DFT results

formula	space group	system	experimental value	method	volume [Å³/atom]
PbUF₆	Cmme, No. 67	-	-	r2SCAN+U	16.1
OsNi₆Cu	P4/mmm, No. 123	-	-	MACE-MPA-0 (machine-learned potential)	11.5
TaOs₃	Pm3̄m, No. 221	-	-	PET-OMat-S (machine-learned potential)	15.2
Sc₃AlO₆	R3, No. 146	-	-	SevenNet-l3i5 (machine-learned potential)	11.1
CoZrRuO6	P21	-	-	r2SCAN+U	10.3
Fe₆PtPdNi₂	P4mm, No. 99	-	-	MACE-MPA-0 (machine-learned potential)	12.7
Ir5Al4Ge	P4/mmm	+2% uniaxial strain along [110]	-	MACE-MPA-0 (machine-learned potential)	13.9
Co₈Ni₆Pd₃Cu₁₁	P4/mmm, No. 123	-	-	r2SCAN	11.4
NaCl-type strontium monoxide	-	-	volume 14.99 Å³/atom (diffraction)	r2SCAN	17.2
Be₅NbO₆	C2/m, No. 12	-	-	r2SCAN	7.9
cobalt diphosphide	Pnnm, No. 58	-	-	r2SCAN+rVV10	12.9
alpha-ThSi2-type LaSi2	I41/amd	-	-	PBEsol	21.0
La₃Ge₅	Cmcm, No. 63	-	-	r2SCAN	23.9
Sr₂Zn₃NiSi₄N₂	C222, No. 21	-	-	PBEsol	16.0
Sn₅Ge₁₀Pb	P3m1, No. 156	biaxially strained by +2% in the (0001) plane	-	r2SCAN	28.5
InAt	Fm3̄m, No. 225	-	-	HSE06	45.1
K₃CeSn₂Se₆	C2/m, No. 12	-	-	r2SCAN+rVV10	29.4
Fe2PdPt9	P4/mmm	-	-	r2SCAN	14.8
ScTiRh	P6̄2m, No. 189	-	-	HSE06	18.0
Cs₂KNaOAt₂	Immm, No. 71	-	-	HSE06	40.5
TiSn3S8	P2/m	-	-	LDA	20.5
SrAuZnSi₂	F222, No. 22	-	-	PET-OMat-S (machine-learned potential)	19.7
YPd₂Bi	Pmmn, No. 59	-	-	r2SCAN	20.5
InGa₃Sb₂As₂	P3m1, No. 156	under uniaxial strain of +3.6% in the [11̄00] direction	-	PBEsol	27.5
Ta7Si	C2/m	-	-	r2SCAN	17.4
In2MnZnF6	Fm-3m	-	-	HSE06	14.9
Sc₂AgZn₃	Pmm2, No. 25	-	-	r2SCAN	17.7
W₄S₃Se₅	P3m1, No. 156	biaxially strained by +1.2% in the (0001) plane	-	rVV10	20.7
Sr₂MgPaS₅	Cmc2₁, No. 36	-	-	r2SCAN	24.8
chalcopyrite lithium gallium ditelluride	-	-	-	r2SCAN+rVV10	29.6
CsRbLi₂I₄	Imm2, No. 44	-	-	MACE-MPA-0 (machine-learned potential)	42.9
Al₄NAs₂Sb	I4̄2m, No. 121	P = 0.5 GPa	-	r2SCAN	20.0